First-principles data

DFT (r2SCAN) run on SrCo6S8 (strontium cobalt sulfide) (space group #148) finished: partial DOS of Sr 4d states at E_F per eV and Sr atom = 0.068, partial DOS of Co 3d states at E_F per eV and Co atom = 0.90, partial DOS of S 3p states at E_F per eV and S atom = 0.24
r2SCAN+rVV10 run on P63mc MgTe(11-20) on C2/m As2Te3(001) finished: interface separation energy = 0.23 J m⁻², minimum interfacial distance = 2.79 angstrom, dipole-induced potential shift at the interface = 0.34 eV
PBE+D3 run on bcc K finished: length of lattice vector a = 5.162 angstrom [experimental value: a = 5.32 Å (bcc, 293 K)]
r2SCAN+SOC run on Th2B2C3 (space group #58), positive charge carriers (holes) (remark: The undoped crystal's own electrons and holes change the coefficient by 10 μV/K or more up to 10²¹ per cm³ at 300 K, up to 10²¹ at 600 K and up to 10²¹ at 900 K, and the second set's often at heavier doping and lower temperature too. Those values, of which some even have their sign reversed, hang on the overlap, and on giving electrons and holes the same relaxation time. r2SCAN can close a real gap. HSE06 gives these bands no gap) finished: thermopower S with 1e+18 carriers/cm³ at 900 K = -33 μV K⁻¹, thermopower S with 1e+19 carriers/cm³ at 900 K = -33 μV K⁻¹, thermopower S with 1e+20 carriers/cm³ at 900 K = -33 μV K⁻¹, thermopower S with 1e+21 carriers/cm³ at 900 K = -24 μV K⁻¹
DFT (r2SCAN) run on NaLiTlF5 (sodium lithium thallium fluoride) (space group #15) finished: volume = 14.3 Å³ per atom
PBEsol+SOC run on Gd4Fe3ReSi4 (gadolinium iron rhenium silicide) (space group #121) finished: density of states within about 0.4 eV of the Fermi energy = 0.978 states/eV per atom, maximum local spin moment = 6.822 μ_B, largest magnitude of the atomic orbital moment μ_L = 0.030 μ_B
DFT (r2SCAN) run on intermetallic HfRh4Zn2In (space group #123) finished: avg. Bader charge (Hf) = 1.75 e, avg. Bader charge (Rh) = -0.79 e, avg. Bader charge (Zn) = 0.37 e, avg. Bader charge (In) = 0.68 e
DFT-PBEsol run on intermetallic Fe3Sn (space group #194) finished: density of states within about 0.2 eV of the Fermi energy = 0.660 states/eV per atom, DOS spin polarization near E_F = -7.64 %, maximum local spin moment = 2.239 μ_B [experimental value: ordered moment = 2.27 μB (single crystal, for Fe, 2 K, SQUID saturation magnetisation per Fe)]
DFT (r2SCAN) run on Rb5CuO2(CO3) (space group #25) finished: effective electron mass in the b direction = 0.59 m₀, conduction-band effective mass along a = 0.91 m₀, electron m* (∥ c) = 1.4 m₀
DFT (r2SCAN) run on FeAlSi2 (iron aluminum silicide) (space group #63) finished: elastic constant C11 = 260 GPa, elastic constant C12 = 106 GPa, elastic constant C13 = 121 GPa, elastic constant C22 = 342 GPa, elastic constant C23 = 61.2 GPa, elastic constant C33 = 295 GPa
DFT (r2SCAN) run on Na2CaLuF8 (sodium calcium lutetium fluoride) (space group #119) finished: volume = 12.9 Å³ per atom
HSE06, on the structure from r2SCAN+U run on Ti3O5 (titanium oxide) (space group #9) finished: electronic part of the relative permittivity (ε_el) = 6.01